Simulation summary

Formula & Space group & System & Functional & Remark & top zone-centre optical mode [cm⁻¹] & lab value \\
\hline
MgZnTe$_2$ & Pmn2$_1$, No. 31 & - & r2SCAN+rVV10 & without LO-TO splitting & 274 & - \\
WHf$_2$S$_5$Te & P3m1, No. 156 & - & r2SCAN+D3(BJ) & without LO-TO splitting & 412 & - \\
KRhF$_6$ & R$\bar{3}$, No. 148 & - & r²SCAN & without LO-TO splitting & 648 & - \\
MgLa$_2$InN & P4/mmm, No. 123 & - & GGA-PBEsol & without LO-TO splitting & 333 & - \\
TiSn$_2$S$_6$ & P$\bar{3}$1m, No. 162 & - & r2SCAN+D3(BJ) & without LO-TO splitting & 345 & - \\
Ba2BiTaO6 & R-3 & - & r²SCAN & without LO-TO splitting & 775 & - \\
LaRhAs & P63/mmc & - & HSE & without LO-TO splitting & 240 & - \\
Ta$_3$Tl & P4/mmm, No. 123 & under 3 GPa & HISS & without LO-TO splitting & 196 & - \\
nickel monosilicide & Pmmn, No. 59 & sheared by +4.5% between the [010] and [100] axes & r²SCAN & without LO-TO splitting & 423 & NiSi (Pnma): highest zone-centre phonon = 398 cm⁻¹ (film, Raman scattering at room temperature) \\
InAlO3 & R3m & - & LDA & without LO-TO splitting & 671 & - \\
ZrPtS$_3$Te & P3m1, No. 156 & +0.5% (0001) biaxial strain & r2SCAN+D3(BJ) & without LO-TO splitting & 325 & - \\
KNiSbBr$_2$Cl$_4$ & C2, No. 5 & - & PET-OMat-S (machine-learned potential) & without LO-TO splitting & 233 & - \\
double perovskite La$_2$MgGeO$_6$ & - & - & r²SCAN & without LO-TO splitting & 725 & - \\
Ba$_6$ZrO$_8$ & Fm$\bar{3}$m, No. 225 & - & r²SCAN & without LO-TO splitting & 544 & - \\
MgLa$_2$Y & P4mm, No. 99 & +1.6% (001) biaxial strain & HSE & without LO-TO splitting & 212 & - \\
InGa$_3$As$_2$Sb$_2$ & R3m, No. 160 & -1.5% (11$\bar{2}$0) biaxial strain & PET-OMat-S (machine-learned potential) & without LO-TO splitting & 248 & - \\
LaRu$_2$AsP & I4mm, No. 107 & - & PET-OMat-S (machine-learned potential) & without LO-TO splitting & 342 & - \\
PtPb$_2$ & Fm$\bar{3}$m, No. 225 & cell parameters taken from PtIn$_2$ & HSE & without LO-TO splitting & 145 & - \\
LiCr2IO6 & R3 & - & PET-OMat-S (machine-learned potential) & without LO-TO splitting & 637 & - \\
In$_2$Al$_3$P$_2$Sb$_3$ & R3m, No. 160 & - & r²SCAN & without LO-TO splitting & 420 & - \\
HoCoGe & Pnma, No. 62 & - & r²SCAN & without LO-TO splitting & 223 & - \\
V$_3$Au$_5$ & Amm2, No. 38 & - & PET-OMat-S (machine-learned potential) & without LO-TO splitting & 203 & - \\
Zn$_5$HgS$_2$Te$_4$ & P3m1, No. 156 & - & PET-OMat-S (machine-learned potential) & without LO-TO splitting & 306 & - \\
tantalum diarsenide & P6$_4$22, No. 181 & - & r²SCAN & without LO-TO splitting & 209 & TaAs2 (C2/m): highest zone-centre phonon = 286 cm⁻¹ (by Raman scattering, on a single crystal) \\
Ti$_6$O & P$\bar{3}$1m, No. 162 & - & LDA & without LO-TO splitting & 543 & - \\
GaIn$_4$As$_3$Bi$_2$ & R3m, No. 160 & - & r²SCAN & without LO-TO splitting & 237 & - \\
C2H9N4O4Sb & Cc & - & SevenNet-0+D3(BJ) (machine-learned potential) & without LO-TO splitting & 3365 & - \\
orthorhombic silicon disulfide & Ibam, No. 72 & [100] axis strained uniaxially by +1.5% & LDA & doubtful: it relaxed to a cell whose proportions differ from the given one's by over 8%; without LO-TO splitting & 621 & unstrained SiS2 (bulk chain structure of edge-sharing tetrahedra, Ibam): highest zone-centre phonon = 630 cm⁻¹ (Raman) \\
In$_2$AlMoO$_6$ & R3, No. 146 & - & r2SCAN+U & without LO-TO splitting & 668 & - \\
NiAl & Pmmn & - & GGA-PBEsol & without LO-TO splitting & 362 & - \\
zirconium disulfide & P6$_3$mc, No. 186 & - & HSE06+D3 & without LO-TO splitting & 362 & ZrS2 (1T trigonal (phase I), P-3m1): highest zone-centre phonon = 332.7 cm⁻¹ (powder, Raman scattering) \\
Cu3PTe4 & P-43m & - & LDA & without LO-TO splitting & 260 & - \\